When CaSbO₃ in R3 is calculated with HSE06, the calculated direct band gap is 3.55 eV.
When YbBaI₄ in P2/m is calculated with r2SCAN+rVV10, the calculated direct band gap is 0.63 eV and the calculated E_g (with SOC) is 0.16 eV.
When BeCd₃S₄ in I4̄2m is calculated with HSE06, the calculated direct band gap is 2.70 eV and the calculated E_g (with SOC) is 2.68 eV.
When Ti3Sn9O16 in C222 is calculated with r2SCAN+U, the calculated direct band gap is 1.50 eV.
We ran HSEsol on AgSbS in Pnma and found that its calculated direct band gap is 0.78 eV, its calculated E_g (with SOC) is 0.64 eV, its theoretical density is 5.53 g/cm³ and its decomposition energy ΔE_d (compound minus competing phases) is 36 meV/atom.
When RbNiCrF6 in P312 is calculated with r2SCAN+U, the calculated direct band gap is 4.10 eV.
We ran HSE06 on ZnPtC₄N₄ in P4₂/mcm and found that its calculated direct band gap is 5.58 eV, its calculated E_g (with SOC) is 5.18 eV and its calculated spin-orbit-corrected direct band-gap energy is 5.23 eV.
When C12H13N3 in P-1 is calculated with HSE06, the calculated direct band gap is 3.19 eV and the calculated E_g (with SOC) is 3.19 eV.
When C₇H₄N₂F₂ in P1̄ is calculated with HSE06, the calculated direct band gap is 4.69 eV and the calculated E_g (with SOC) is 4.66 eV.
When TlAlSb2 in I-42d is calculated with HSE06+D3, the calculated direct band gap is 0.72 eV, the theoretical density is 6.32 g/cm³ and the decomposition energy ΔE_d (compound minus competing phases) is 97 meV/atom.
When TlK₆Br₈ in P3̄1m is calculated with HSE06, the calculated direct band gap is 0.81 eV and the calculated E_g (with SOC) is 0.79 eV.
When LiSr3OsO6 in R-3c is calculated with HSE06, the calculated direct band gap is 2.76 eV.
When C₁₂H₁₈N₄ in P2₁/c is calculated with HSE06, the calculated direct band gap is 4.12 eV and the calculated E_g (with SOC) is 4.05 eV.
When CuCaP₄O₁₂ in C2/c is calculated with HSE06, the calculated direct band gap is 4.15 eV.
We ran r2SCAN+U on VInNa₂F₆ in P1 and found that its calculated direct band gap is 1.71 eV.
We ran HSE06 on Al₂Po₃ in Imm2 and found that its calculated direct band gap is 0.73 eV, its calculated E_g (with SOC) is 0.27 eV and its calculated spin-orbit-corrected direct band-gap energy is 0.27 eV.
We ran HSE06 on C20H22N4O6S2 in P-1 and found that its calculated direct band gap is 3.13 eV and its calculated E_g (with SOC) is 3.12 eV.
When Tl2Mg(SO4)2·6H2O in P21/c is calculated with HSE06, the calculated direct band gap is 6.13 eV, the calculated E_g (with SOC) is 5.80 eV and the calculated spin-orbit-corrected direct band-gap energy is 5.83 eV.
When MoBi₂O₆ in I4̄2m is calculated with HSE06, the calculated direct band gap is 3.93 eV, the calculated E_g (with SOC) is 3.27 eV and the calculated spin-orbit-corrected direct band-gap energy is 3.30 eV. In experiments on MoBi2O6 (orthorhombic gamma (Aurivillius), Pca21), the band gap is 2.64 eV (powder, UV-visible diffuse reflectance).
We ran r2SCAN+rVV10 on AuPClF3 in Pnma and found that its calculated direct band gap is 3.79 eV and its calculated E_g (with SOC) is 3.35 eV.
We ran r2SCANh on GaNaH₄ in P2₁/c and found that its calculated direct band gap is 3.79 eV, its theoretical density is 2.66 g/cm³ and its decomposition energy ΔE_d (compound minus competing phases) is 156 meV/atom.
We ran HISS on pyrophanite (TiMnO₃) (on the r2SCAN+U structure) and found that its calculated direct band gap is 4.41 eV.
When C₁₄H₁₀N₄O₄ in P1̄ is calculated with HSE06, the calculated direct band gap is 4.13 eV and the calculated E_g (with SOC) is 4.13 eV.
We ran HSE06 on 2H-CuFeO2 in P63/mmc and found that its calculated direct band gap is 1.97 eV.